Crystal; Symmetry; System; Theory; Remark; Result; measured
orthorhombic Al2 O5 Sr2; Ima2; Ti replacing Al (Ti_Al), crystallographic site 4a located at 0, 0, 0.5; r2SCAN with HSE06 band edges; further charges may be stable; "unpaired electron count at charge +1 0.00; unpaired electron count at charge 0 1"; -
orthorhombic Ca1 Cd2 Mg1 O4; Cmmm; -; PBEsol; -; formation energy from the elements -2.0 eV per atom; -
hexagonal In3 Ir2 Ru1 Sc3; P-62m; -; r2SCAN; -; calculated E_gap 0.0 eV; -
TlRuO4; P2; -; r2SCAN; -; "density 7.99 g cm⁻³; decomposition energy ΔEd (compound minus competing phases) 26 meV/atom; cohesive energy 4.22 eV per atom; DOS at the Fermi level 0.04 per eV per atom"; -
tetragonal Mn3 Pd12 Zr1; P4/mmm; -; r2SCAN; -; DOS at the Fermi level 0.62 per eV per atom; -
monoclinic K5 O6 Tc1; C2/m; -; r2SCAN; -; CBM effective mass 2.60 m0; -
orthorhombic Fe2 Se2 Tl1; Cmcm; -; r2SCAN; -; "elastic constant C44 18.4 GPa; elastic constant C55 20.5 GPa; elastic constant C66 15.9 GPa"; -
orthorhombic Cl4 Mg1 Na2; Pbam; -; r2SCAN; without LO-TO splitting; top zone-centre optical mode 341 cm^-1; -
triclinic Ag3 Br6 Cs1; P1; -; r2SCAN+rVV10; -; "avg. Bader vol. (Cs) 36.3 Å^3; avg. Bader vol. (Ag) 19.7 Å^3; avg. Bader vol. (Br) 33.2 Å^3"; -
rhombohedral C1 Mo1 Si1 Ti1; R3m; -; r2SCAN; -; calculated E_gap 0.0 eV; -
orthorhombic K₂C₂O₄ (potassium oxalate); Pbam; -; r2SCAN+rVV10; -; net magnetic moment μ 0.0 μB per atom; -
monoclinic NiPS₃ (nickel phosphorus trisulfide); C2/m; -; optB86b-vdW; -; "unit-cell edge length a 5.788 Å; lattice constant b 10.029 Å; unit-cell parameter c 6.530 Å; interaxial angle β 106.78 deg"; a = 5.808, b = 10.095, c = 6.63 Å (powder X-ray diffraction, on the paper's own axes)
tetragonal Hf₂N (dihafnium nitride); P4₂/mnm; -; r2SCAN; -; "density 13.37 g cm⁻³; decomposition energy ΔEd (compound minus competing phases) 13 meV/atom; cohesive energy 7.19 eV per atom; DOS at the Fermi level 0.40 per eV per atom"; -
L12 PdCu₃; Pm-3m; +0.75% [110] uniaxial strain; WC; -; calculated E_gap 0.0 eV; unstrained PdCu3 (Fm-3m): band gap = 0 eV (a metal, no gap)
trigonal Ba1 Ge1 In1(11-20) slab; P3m1; film 6.8 angstroms in thickness; mBEEF; -; calculated E_gap 0.0 eV; -
monoclinic O3 Pr1 V1; P2₁/c; -; r2SCAN+U; -; "electron density-of-states effective mass 18 m0; Nc at 300 K 1.9e+21 cm^-3; energy of the next same-spin conduction band above the lowest conduction band 0.00 eV; hole eff. mass 21 m0; effective hole mass for density of states calculations 20 m0; effective density of states for holes at T = 300 K 2.2e+21 cm^-3"; -
triclinic ordered Hf₀.₈₇₅Ti₀.₁₂₅O₂; P1; -; r2SCANh; -; calculated E_gap 4.4 eV; -
rhombohedral antimony telluride; R-3m; -; r2SCAN+rVV10; -; atomic volume 33 Å3/atom; volume = 31.24 Å³/atom (diffraction)
Ba2ZrSe2S2; I4/mmm; -; r2SCAN + SOC; The undoped crystal's own electrons and holes change the coefficient by 10 μV/K or more up to 10¹⁸ per cm³ at 600 K and up to 10¹⁹ at 900 K, and the second set's often at heavier doping and lower temperature too. Those values, of which some even have their sign reversed, hang on the gap, and on giving electrons and holes the same relaxation time. r2SCAN usually makes a gap too narrow. HSE06 gives these bands a gap of 1.03 eV; "σ/τ at zero doping and T = 300 K 9.8e-06 ×10¹⁸ per Ω m s; σ/τ at zero doping and T = 600 K 0.017 ×10¹⁸ per Ω m s; σ/τ at zero doping and T = 900 K 0.27 ×10¹⁸ per Ω m s"; -
trigonal Br6 Li1 Na1 Re1; P-31c; -; r2SCAN+rVV10; -; "hole eff. mass (ab plane) 4.8 m0; hole effective mass along the c axis 6.6 m0"; -
tetragonal Ba₂CaWO₆ (barium calcium tungstate); I4/m; -; r2SCAN; -; CBM effective mass 0.90 m0; -
cubic Ba1 Ca1 Ir1 O6 Ra1(111) slab; F-43m; -; r2SCAN; -; surface energy γ 1.1 J m-2; -
monoclinic Pb2 Sc6 Sn1 Zn6; C2/m; at a pressure of 3 GPa; MACE-MPA-0 (machine-learned potential); -; atomic volume 19 Å3/atom; -
trigonal YF₃ (yttrium fluoride); P-3c1; calculated at 300 K; r2SCAN; -; "lattice component of thermal conductivity (κl) 2.0 W/mK; isotopically pure κph 2.0 W/mK; lattice thermal conductivity at a crystallite size of 100 nm 1.9 W/mK; lattice thermal diffusivity 0.66 mm²/s; constant-volume volumetric heat capacity ρc_v 3.08 MJ/(m³ K); mode-heat-capacity-weighted average anharmonic linewidth as a percentage of frequency 6.5"; -